Calculated properties

Crystal, Symmetry, System, Functional, Remark, Result, measured
"Si: silicon with 2 Sn added and 3 Si removed, structure bd485e", -, -, our DFT code (PBEsol), -, E − E_start 0.00 eV, -
RuO(PO4), C2/c, -, r2SCAN meta-GGA, -, volumetric mass density 4.17 g cm⁻³; energy relative to the most stable decomposition products -25 meV atom⁻¹; cohesive energy 5.08 eV/atom, -
ZnSeO3, Pnma, -, HSE06 hybrid DFT, without LO-TO splitting, top zone-centre optical mode 822 cm^-1, -
BaBe2N2, I4/mcm, -, HSE06 hybrid DFT, -, computed Eg^dir 2.39 eV; volumetric mass density 4.58 g cm⁻³; energy relative to the most stable decomposition products -112 meV atom⁻¹, -
Sr3Rh2O7, I4/mmm, -, r2SCAN meta-GGA, the magnetic order is undecided, maximum local moment m_max 0.58 Bohr magnetons; magnetization 0.16 T; abs(P(EF)) 91 %; energy by which FM order is favored over the best competing order 0.0 meV per magnetic atom, -
Li, Im-3m, -1.6% biaxial strain in the (001) plane, PET-OMAD-S (machine-learned potential), -, E_strain 0.001 meV atom⁻¹; mean in-plane stress σ∥ (positive = tensile) 0.027 GPa, -
h-MgO, P63/mmc, -, DD-r²SCANH, -, computed bandgap energy 7.06 eV, MgO (Fm-3m): band gap = 7.7 eV (approximate)
Sr2MgH6, P-3m1, -, r2SCAN meta-GGA, -, volumetric mass density 3.15 g cm⁻³; energy relative to the most stable decomposition products 5 meV atom⁻¹; cohesive energy 2.69 eV/atom, -
Ta2SiCS4, P-3m1, -, "r²SCAN+rVV10, from the optical spectrum", -, intraband plasma energy ħω_p 3.11 eV, -
PtCu2Au7AlO2, P3m1, -, r2SCAN meta-GGA, -, net magnetization 0.00 μB/atom, -
LaPt2Ge2, P4/nmm, (201) surface, r2SCAN meta-GGA, -, work function φ 3.74 eV, -
Li4Au2InSn, P-4m2, -, "r²SCAN, for the best-conducting or the mean polarisation", -, first plasmon energy Ep (best-conducting or mean polarisation) 2.63 eV, -
rock-salt CaS, -, -, DFT (PBE), -, arithmetic mean of the Voigt and Reuss shear moduli 39.79 GPa; polycrystalline Young's modulus (Hill) 96.99 GPa; elastic stiffness constant C11 125.3 GPa; elastic stiffness constant C12 23.60 GPa; elastic stiffness constant C44 33.73 GPa; VRH Poisson's ratio 0.219, -
Ca3PCl3 perovskite, -, -, DFT (PBEsol), -, VRH Poisson's ratio 0.230; polycrystalline longitudinal elastic wave velocity vl 5.845 km/s; transverse acoustic velocity vT in polycrystalline form 3.463 km/s; θD from the mean sound velocity 388.3 K, -
Cs3Fe2Br9, P63/mmc, -, r²SCAN+rVV10, -, volumetric mass density 4.50 g cm⁻³; energy relative to the most stable decomposition products -12 meV atom⁻¹; cohesive energy 3.18 eV/atom, -
SrCa2F6, I4/mmm, -, DFT (PBEsol), -, atomic volume 14.2 Å³/atom, -
Ga3P3H2, R3m, "ultrathin sheet, 2L", DFT-LDA, -, cleavage energy 0.31 J m-2, -
Cs8Mn5F24, P4/mmm, -, r²SCAN+U, -, volumetric mass density 4.29 g cm⁻³; energy relative to the most stable decomposition products 17 meV atom⁻¹, -
BaSn3, Pm-3m, -, r2SCAN meta-GGA, -, formation enthalpy -0.36 eV/atom, BaSn3 (P63/mmc): formation enthalpy = -189 kJ/mol (from Ba and grey Sn)
Nb2ZrC, P63/mmc, -, r2SCAN meta-GGA, -, DOS within ~0.2 eV of EF 0.937 states/eV per atom, -
CsCl-type CoAl, -, (001) in-plane biaxial strain of -1.5%, rVV10, -, "bulk resistivity × MFP, basal plane 19.41 10⁻¹⁶ Ω m²; ρλ along the c-axis 11.73 10⁻¹⁶ Ω m²; E_strain 5.105 meV atom⁻¹; mean in-plane stress σ∥ (positive = tensile) -4.341 GPa", -
B2AsSb, P-4m2, +3.6% biaxial strain in the (001) plane, DFT (PBEsol), -, elastic stiffness constant C33 185.0 GPa; elastic stiffness constant C44 113.7 GPa; E_strain 29.31 meV atom⁻¹; mean in-plane stress σ∥ (positive = tensile) 7.889 GPa; VRH Poisson's ratio 0.131; polycrystalline longitudinal elastic wave velocity vl 6.329 km/s, -
Au4GaSn3Sb, R3m, "wavelength: 633, thickness: 10", "PBEsol, from the optical spectrum", -, intraband plasma energy ħω_p 6.00 eV, -
Ge4AsPS4, C2/m, -, r²SCAN+rVV10, -, formation enthalpy -0.21 eV/atom, -
Al2GaP2As, I-4m2, -, GFN1-xTB (tight binding), without LO-TO splitting, top zone-centre optical mode 400 cm^-1, -
C dopant in Al9Ga27N36, -, -, VASP (PBE), -, energy of the defect level above the VB edge 0.5539 eV; base-10 logarithm of the hole capture coefficient -5.39 cm³/s; temperature position of the DLTS peak 238 K; radiative electron trapping coefficient 1.22 10⁻¹³ cm³/s, -
KYS2, R-3m, "biaxially strained by +1.5% in the (0001) plane, cell otherwise fixed", SevenNet-l3i5+D3(BJ) (machine-learned potential), -, E_strain 4.015 meV atom⁻¹; mean in-plane stress σ∥ (positive = tensile) 1.647 GPa, -
Al3AsSb2, I-4m2, -, PBE0@PBE, -, computed Eg^dir 2.178 eV, -
ordered TiSe0.5S1.5, Cm, -, r²SCAN+rVV10, -, atomic volume 20.0 Å³/atom, -
Lu2AlN3, P-3m1, under 3 GPa pressure, SevenNet-l3i5 (machine-learned potential), -, lowest optical phonon frequency at Γ (imaginary shown as negative) 93.70 cm^-1, -
K3VO4, I-42m, -, r2SCAN meta-GGA, -, atomic volume 18.5 Å³/atom, volume = 17.82 Å³/atom (diffraction)
Bi2TeS2, R3m, -, r2SCAN meta-GGA, -, formation enthalpy -0.36 eV/atom, -